DFT results

| formula | symmetry | case | theory | remark | result | measured |
|---|---|---|---|---|---|---|
| Ga₂HgSeS₃ | P1, #1 | (112) surface | HSE06, with the vacuum from r2SCAN+rVV10 | - | surface ionisation energy by HSE06 6.99 eV; surface electron affinity by HSE06 at the most stable face 4.48 eV | - |
| ordered CdS₀.₅Se₀.₅ | P3m1, #156 | - | WC | - | computed smallest direct gap 0.633 eV | - |
| KGeClF2 | P21/m | - | PBE | - | density 2.53 g/cm³; energy above competing phases 0 meV/atom; cohesive energy 3.77 eV/atom | - |
| molybdenum dihydride | Fm3̄m, #225 | - | linear response in r2SCAN | - | electron-phonon coupling λ 0.98 | - |
| TaThLaO₆ | P321, #150 | - | r2SCAN | - | density 8.13 g/cm³; energy above competing phases 45 meV/atom; cohesive energy 7.57 eV/atom | - |
| CrB-type YSi | Cmcm | - | PBE | - | density of states within about 0.2 eV of the Fermi level 0.537 states/eV per atom | - |
| PbThTe | P4/nmm | - | PBEsol | - | net magnetic moment 0.00 μB per atom | - |
| TaWGe₂Si₂ | P4/mmm, #123 | - | r2SCAN | - | elastic constant C33 433.8 GPa; elastic constant C44 191.1 GPa; Drude plasma energy (mean over directions) 3.939 eV; Drude plasma energy (in the basal plane) 4.484 eV; resistivity times mean free path, ρλ (mean over directions) 22.90 10⁻¹⁶ Ω m²; resistivity times mean free path, ρλ (in the basal plane) 17.86 10⁻¹⁶ Ω m² | - |
| WSi₂O₇ | P2, #3 | (111) surface | r2SCAN+rVV10 | may be polar | surface energy 1.64 J/m² | - |
| BaMg2Ga2N4 | P4/m | temperature: 300 | Boltzmann equation in r2SCAN | - | mean lattice thermal conductivity at 300 K by the Boltzmann equation in r2SCAN 7.63 W/(m K); lattice thermal conductivity in r2SCAN at 300 K in the worst direction 5.29 W/(m K); ratio of the lattice thermal conductivity in r2SCAN at 300 K in the best direction to that in the worst 2.3; mean width of the phonons, as a share of their frequency, in r2SCAN at 300 K 1.4 %; share of the lattice thermal conductivity that is tunnelling between modes at 300 K by the Boltzmann equation in r2SCAN 4 % | - |
| sodium iodide | Fm3̄m, #225 | - | PBE+D3(BJ) | - | volume 32.7 Å³ per atom | volume = 33.90 Å³/atom (diffraction) |
| O3-type sodium cobalt oxide | - | +2.4% strain applied along the [11̄00] axis | PBEsol | - | energy relative to the unstrained cell 4.557 meV/atom; uniaxial stress, positive in tension 6.647 GPa | - |